| compound | unit-cell volume [Å³], measured |
|---|---|
| BaMgSi (P4/nmm, Z = 2, diffraction) | 167.3 |
| Co21Re2B6 (Cr23C6 type (tau), Fm-3m, 116 atoms per cell) | 1163 |
| Na10YbSn12 (I-43m, Z = 2, diffraction) | 1396 |
| TiS2 (CdI2 type, P-3m1, Z = 1) | 57.35 |
| MgIn2S4 (Fd-3m, 56 atoms per cell, diffraction) | 1221 |
| CoS (NiAs type, P63/mmc, Z = 2) | 50.29 |
| CuReH4C4N2O4 (P21/c, 64 atoms per cell, 193 K, diffraction) | 783.6 |
| Sr (bcc, Im-3m, 2 atoms per cell, 887 K) | 114 |
| CsCl (B1, Fm-3m, Z = 4, high-temperature form, above 470 C) | 357 |
| KC4O6N5H2 (P21/c, 72 atoms per cell, 110 K, diffraction) | 830.9 |
| Th2Al (I4/mcm, Z = 4, 83 K) | 338 |
| InCl (β (yellow, cubic), P213, Z = 32) | 1894 |
| H10WC2S4N2 (P212121, Z = 4, 293 K, diffraction) | 952.8 |
| KBrO3 (R3m, hexagonal axes, Z = 3, 295 K, powder X-ray diffraction) | 255.3 |
| ZrO2 (cubic fluorite, Fm-3m, 12 atoms per cell, value depends on stabiliser content) | 134.2 |
| TbB2C2 (P4/mbm, Z = 2, diffraction) | 102.9 |
| NdOBiS2 (tetragonal P4/nmm, P4/nmm, 10 atoms per cell) | 215 |
| Cs2HgSe2 (Pbam, 10 atoms per cell, 100 K, diffraction) | 398.3 |
| Ho (hcp, P63/mmc, 2 atoms per cell, 298 K) | 62.38 |
| Sr4LiB3N6 (Im-3m, 28 atoms per cell, diffraction) | 414.5 |
| FeNi (P4/mmm, 2 atoms per cell, diffraction) | 22.98 |
| SrTiO3 (perovskite, Pm-3m, 5 atoms per cell, cubic or pseudocubic perovskite cell; oxygen content given as 3-x) | 58.86 |
| C17H16N2O (P1, Z = 1, 293 K, diffraction) | 337 |
| NbSe2 (layered hexagonal, P-6m2, Z = 4) | 259.5 |
| TmSb (Fm-3m, Z = 4) | 225.9 |
| Tl3AsS3 (ellisite, R3m, hexagonal axes, Z = 3, synthetic) | 554.4 |
| LaTiO3 (orthorhombic perovskite, Pnma, Z = 4, 300 K, Pbnm setting, x-ray diffraction) | 250.4 |
| CsGaS2 (C2/c, Z = 4, diffraction) | 493.3 |
| C10H8Br2CdN2 (Pban, 46 atoms per cell, 120 K, diffraction) | 573 |
| Cu (fcc, Fm-3m, 4 atoms per cell, 298 K) | 47.05 |
| Sr10(AsO4)6Cl2 (apatite, P63/m, Z = 1) | 653.4 |
| CeB6 (Pm-3m, Z = 1, 165 K, diffraction) | 70.86 |